- monoclinic VPd2Cu2 (C2/m, no. 12): DFT-r2SCAN ⟨q_Bader⟩(V) 1.22 e, ⟨q_Bader⟩(Pd) -0.56 e, ⟨q_Bader⟩(Cu) -0.05 e
- rhombohedral MgCrV3S8 (R3m, no. 160): DFT-r2SCAN resistivity–mean free path product along the worst axis 102 ×10⁻¹⁶ Ω m², spin polarization of the current 100 %
- triclinic RhS2O6F2 (P-1, no. 2): r²SCAN+rVV10 upper limit of the phonon spectrum 1351 1/cm, maximum ωLO(Γ) 1351 1/cm, phonon band center 489 1/cm, Debye temperature from the mean phonon frequency 939 K, max. phononic bandgap width 189 1/cm, phonon zero-point energy EZP 91.0 meV atom⁻¹
- triclinic UHBr6 (P-1, no. 2): DFT-HSE06 calculated direct band gap 2.77 eV
- triclinic C13H12N4O2S2 (P-1, no. 2): DFT-HSE06 calculated bandgap energy 3.91 eV
- Cu2HgSnTe2S2 (Fmm2): DFT-HSE06 calculated direct band gap 0.29 eV, calculated SOC-corrected band gap 0.21 eV
- monoclinic Tm3FeSi3 (C2/m, no. 12): DFT-r2SCAN single-crystal elastic constant C44 86.0 GPa, single-crystal elastic constant C55 59.3 GPa, single-crystal elastic constant C66 80.3 GPa, single-crystal elastic constant C15 -6.5 GPa, single-crystal elastic constant C25 0.1 GPa, single-crystal elastic constant C35 2.6 GPa
- orthorhombic CaIn6Bi (Cmmm, no. 65): DFT-r2SCAN V/N 27.6 Å³ per atom
- trigonal Mg2In2Te5 (P-3m1, no. 164): r²SCAN+rVV10 slope of Eg versus pressure 82.7 meV/GPa, calculated ∂Eg/∂(ln V) -2.44 eV, bulk modulus B 29.5 GPa
- trigonal Nb3TeI7 (P3m1, no. 156), I-site O, Wyck. 3d, x/a = 0.83, y/b = 0.17, z/c = 0.74: r²SCAN+rVV10 with HSE06 band edges ε(+1/0) − Ev 0.41 eV, Ec − ε(+1/0) 0.76 eV, ε(0/−1) − Ev 1.00 eV, Ec − ε(0/−1) 0.17 eV
- θ-alumina, (001) in-plane biaxial strain of +2%, no out-of-plane cell relaxation: HSE06+BSE binding energy Eb of the lowest-energy direct exciton 0.519 eV, optical gap (lowest bright exciton) 5.887 eV, BSE refractive index at 589 nm 1.774 [experiment: unstrained Al2O3 (R-3c): exciton binding 0.13 eV (from a model of the critical points, by vacuum ultraviolet spectroscopy); unstrained Al2O3 (phase not stated): refractive index 1.76 (at 500 nm, bulk)]
- RbScZnBr6 (P312): DFT-PBEsol minimum optical phonon frequency ω_min at the Γ point (imaginary modes negative) 40.58 1/cm, direction-averaged optical dielectric constant 3.423, isotropically averaged refractive index n(λ → ∞) 1.850, double refraction (ne − no) -0.223
- rhombohedral Zr4C2Bi (R-3m, no. 166): DFT-r2SCAN plasma frequency ωp 3.98 eV, rms band velocity at the Fermi level 5.03 ×10⁵ m/s, λ × ρ0 17.5 ×10⁻¹⁶ Ω m², smallest principal plasma frequency 2.08 eV, maximum plasma frequency 4.65 eV, resistivity scaling figure of merit ρλ for the best axis 13.6 ×10⁻¹⁶ Ω m²
- tetragonal ZnBeTe2 (P-4m2, no. 115), electron carriers: r²SCAN+SOC maximum S²σ/τ at 300 K for abs(S) ≥ 100 μV/K 2.2 ×10¹⁰ W/(m K² s), maximum S²σ/τ at 600 K for abs(S) ≥ 100 μV/K 41 ×10¹⁰ W/(m K² s)
- hexagonal ordered Sr0.5Ca0.5P (P-62m, no. 189), electron carriers: r²SCAN+SOC (remark: The undoped crystal's own electrons and holes change the coefficient by 10 μV/K or more up to 10¹⁹ per cm³ at 900 K, and the second set's often at heavier doping and lower temperature too. Those values hang on the gap, and on giving electrons and holes the same relaxation time. r2SCAN usually makes a gap too narrow. HSE06 gives these bands a gap of 1.11 eV) absolute Seebeck coefficient S(T = 900 K) at doping level N = 1e+18 cm⁻³ -292 μV K⁻¹, absolute Seebeck coefficient S(T = 900 K) at doping level N = 1e+19 cm⁻³ -504 μV K⁻¹, absolute Seebeck coefficient S(T = 900 K) at doping level N = 1e+20 cm⁻³ -333 μV K⁻¹, absolute Seebeck coefficient S(T = 900 K) at doping level N = 1e+21 cm⁻³ -149 μV K⁻¹
- hexagonal ZrPd3Si2 (P6/mmm, no. 191): HISS (remark: without LO-TO splitting) top zone-centre optical mode 415 1/cm
- orthorhombic Ba2OSe (Pmn21, no. 31): r²SCAN+rVV10 single-crystal elastic constant C11 88.5 GPa, single-crystal elastic constant C12 32.1 GPa, single-crystal elastic constant C13 28.1 GPa, single-crystal elastic constant C22 80.8 GPa, single-crystal elastic constant C23 37.7 GPa, single-crystal elastic constant C33 73.7 GPa
- orthorhombic Y3ScSn2 (Ibam, no. 72): DFT-r2SCAN calculated bandgap energy 0.00 eV
- Pnma Ir3Si4(100)/P63mc CdS(10-10) interface: r²SCAN+rVV10 (remark: this method failed a lab check: work of separation) W_sep 1.28 J/m²
- cubic TiIr2Zn(210) slab (Fm-3m, no. 225): DFT-r2SCAN surface energy per unit area 2.71 J/m²
- monoclinic Tl3La2CeS6 (C2/m, no. 12): r²SCAN+rVV10 mean Bader basin volume V_Bader of Tl 31.3 Å^3, mean Bader basin volume V_Bader of La 21.3 Å^3, mean Bader basin volume V_Bader of Ce 20.6 Å^3, mean Bader basin volume V_Bader of S 31.0 Å^3
- Lu10CuAu (I4/mmm), +2.4% uniaxial strain along [001], other dimensions held: DFT-PBEsol minimum optical phonon frequency ω_min at the Γ point (imaginary modes negative) 41.56 1/cm
- orthorhombic ErPd2Ge (Pnma, no. 62): DFT-r2SCAN reflectance at 450 nm 48 %, reflectance at 550 nm 53 %, reflectance at 633 nm 54 %, reflectance at 650 nm 53 %
- monoclinic strontium metaniobate (SrNb2O6) (C2/m, no. 12): r²SCAN shifted to the HSE06 gap lowest photon energy with direct absorption coefficient α_dir ≥ 1 μm⁻¹ 5.60 eV, calculated onset energy in excess of the band gap Eg 0.40 eV, lowest photon energy with direct absorption coefficient α_dir ≥ 10 μm⁻¹ 5.95 eV, direct optical absorption coefficient α at λ = 589 nm 0.00 per μm, ideal solar cell efficiency η (thickness L = 0.5 μm, direct absorption) 0.0 %